DFT results

[r²SCAN] thallium gallium diselenide (TlGaSe2) (I4/mcm, tetragonal), on the lattice of TlInSe2: mean nearest-neighbor separation = 2.726 angstrom, mean distance between the gallium site and the 4 closest atoms = 2.484 angstrom
[r²SCAN] AlBe2O6Sb (C2, monoclinic): atomic volume = 9 A^3/atom
[DFT-LDA] CdSiS3 (P3m1), sheet, 2 layers (remark: doubtful: it includes the strain energy of another functional's geometry): cleaving energy = 0.3 J/m²
[GGA-PBE] Cr2OS2 (P4/mmm, tetragonal): density = 2.80 g cm⁻³, cohesive energy of the solid = 4.51 eV/atom
[GGA-PBEsol] GePtZr (F-43m, cubic): static ε_r = 21
[r2SCAN+rVV10] InMgSbTe (P3m1, trigonal): density = 5.18 g cm⁻³, cohesive energy of the solid = 2.91 eV/atom
[r2SCAN+rVV10] CuRbSb2Te4 (Cmcm, orthorhombic): atomic volume = 32 A^3/atom
[r²SCAN] orthorhombic perovskite CaCoO3 (Pnma, orthorhombic): atomic volume = 10 A^3/atom
[r2SCAN+rVV10] Li2SbZn (Fm-3m, cubic): magnetic moment per atom = 0.0 μB per atom
[PBEsol+DMFT at 600 K] KMnO2 (Pmc21, orthorhombic), double counting: following, kelvin: 600: proportion of states on the magnetic ions at the poorer edge of the DMFT band gap, defined as 0 if the gap is absent or set by a broad band = 63 %
[MACE-MPA-0 (machine-learned potential)] C2NbZr (P4/nmm, tetragonal), 2 + 2 superlattice: polycrystalline shear modulus in the Voigt-Reuss-Hill approximation = 179.9 GPa, polycrystalline Young's modulus (Hill) = 447.1 GPa, ν (Hill average) = 0.243, isotropic aggregate V_P = 8.669 km/s, shear sound speed (polycrystalline) = 5.053 km/s, Debye characteristic temperature from elastic data = 723.6 K; vs expt.: Zr0.5Nb0.5C (alloy, Fm-3m): Young's modulus 451 GPa (before irradiation)
[r2SCAN+rVV10] As4CdMg5 (P3m1, trigonal): magnetic moment per atom = 0.0 μB per atom
[GGA-PBE] calcium scandate (CaSc2O4) (Fd-3m, cubic): formation energy from the elements = -3.4 eV/atom
[r²SCAN] MoO8TaV, 2D sheet (remark: doubtful): CBM depth below vacuum = 7.4 eV
[r²SCAN] La2PdRh (Amm2, orthorhombic): atomic volume = 25 A^3/atom
[r²SCAN] CsCl-type MgPd (Pm-3m), +2% biaxial strain in the (001) plane: atomic volume = 16 A^3/atom; vs expt.: unstrained MgPd (Pm-3m): volume 15.78 Å³/atom (diffraction)